When Pd6AlGe [P4/mmm] is calculated with DFT-r2SCAN, the states at the Fermi level per eV per atom of its element (Pd 4d) is 0.70, the states at the Fermi level per eV per atom of its element (Al 3p) is 0.16, the states at the Fermi level per eV per atom of its element (Ge 4s) is 0.059 and the states at the Fermi level per eV per atom of its element (Ge 4p) is 0.32. When PdSbS [Pca21] is calculated with r2SCAN+rVV10, the density is 7.18 g/cm³, the energy above competing phases is 29 meV/atom, the cohesive energy is 3.85 eV/atom and the states at Fermi level is 0.53 per eV per atom. We ran r2SCAN + spin-orbit coupling on holes in austinite (CaZn(AsO4)(OH)) and found that its highest power factor over relaxation time (300 K) is 14 ×10¹⁰ W/(m K² s), its highest power factor over relaxation time (600 K) is 19 ×10¹⁰ W/(m K² s) and its highest power factor over relaxation time (900 K) is 21 ×10¹⁰ W/(m K² s). We ran DFT-r2SCAN on Y3Cu3Zn [C2/m] and found that its electrons per atom (filled shells, Y 4d) is 2.2, its band centre from the Fermi level (filled shells, Y 4d) is -1.85 eV, its electrons per atom (filled shells, Cu 3d) is 9.7, its band centre from the Fermi level (filled shells, Cu 3d) is -3.30 eV, its electrons per atom (filled shells, Zn 3d) is 9.9 and its band centre from the Fermi level (filled shells, Zn 3d) is -7.46 eV. When RbGdMnTe3 [Cmcm] is calculated with r2SCAN+rVV10, the distance to the next valence band of its spin is 0.00 eV. When BiGaSnTe [R3m] is calculated with OFR2 (remark: doubtful: it includes the strain energy of another functional's geometry), the formation energy is -0.11 eV per atom. Measurements on Np (Pnma) find a longitudinal speed of sound of 3.34 km/s (polycrystal, 298 K, Ultrasonic pulse overlap) and a transverse speed of sound of 2 km/s (polycrystal, 298 K, Ultrasonic pulse overlap). Measurements on Np (α, Pnma) find a Debye temperature of 188 K. When Np [Im-3m] is calculated with DFT-PBEsol, the longitudinal speed of sound in a polycrystal is 3.164 km/s, the transverse speed of sound in a polycrystal is 0.960 km/s and the elastic Debye temperature is 127.0 K. When InMoS2 [R-3m] is calculated with r2SCAN+rVV10, the shear modulus is 25 GPa and the Young's modulus is 64 GPa. When the (110) surface plane of Sr2AgCd2V3O12 [I41/acd] is calculated with DFT-r2SCAN, the surface energy is 1.06 J/m². When NbWSi [Pnma] is calculated with DFT-HSE06, the density of states within about 0.4 eV of the Fermi level is 0.479 states/eV per atom, the shear modulus (Hill average) is 115.1 GPa, the Young's modulus (Hill average) is 298.8 GPa, the Poisson's ratio (Hill average) is 0.298, the longitudinal speed of sound in a polycrystal is 6.041 km/s and the transverse speed of sound in a polycrystal is 3.240 km/s. When BaMnO2Cl [Cmcm] is calculated with r2SCAN+U, the energy above hull is 0.0 meV/atom and the density is 4.17 g/cm³. When the (001) surface plane of SbAs3Te6 [P21/m] (terminated by Te over As and, on the other side, terminated by Te over Te and As) is calculated with r2SCAN+rVV10, the mean surface energy is 0.21 J/m² and the mean tensile surface stress averaged over directions is 0.2 N/m. We ran r2SCAN+rVV10 on ordered AgGaTe1.5S0.5 [C2] and found that its magnetic moment is 0.00 μB per atom. We ran PET-OMat-S (machine-learned potential) on PtN2 [Pa-3] (+1.5% uniaxial strain along [001], other dimensions held) and found that its energy relative to the unstrained cell is 4.177 meV/atom and its uniaxial stress, positive in tension is 9.260 GPa. We ran r2SCAN+rVV10 on KYHgS3 [Cmcm] and found that its energy above hull is 68 meV/atom, its cohesive energy is 4.02 eV/atom, its density is 4.62 g/cm³ and its formation energy with spin-orbit coupling is -1.493 eV/atom. We ran DFT-r2SCAN on ordered ScSe0.25S0.75 [Pm-3m] and found that its states at the Fermi level per eV per atom of its element (Sc 3d) is 0.94, its states at the Fermi level per eV per atom of its element (Se 4p) is 0.065 and its states at the Fermi level per eV per atom of its element (S 3p) is 0.068.